Crystal & Symmetry & Method & Volume per atom [Å³/atom] & expt. \\
\hline
Cs$_2$TcF$_6$ & P$\bar{3}$m1, no. 164 & DFT (r2SCAN) & 18.8 & volume = 18.66 Å³/atom (200 K, diffraction) \\
Ce2CrRhP2O2 & P-4m2 & DFT (r2SCAN) & 16.3 & - \\
NaC6 & R3m & DFT (r2SCAN) & 10.6 & - \\
In4CdS3 & P2/c & DFT (PBEsol) & 22.9 & - \\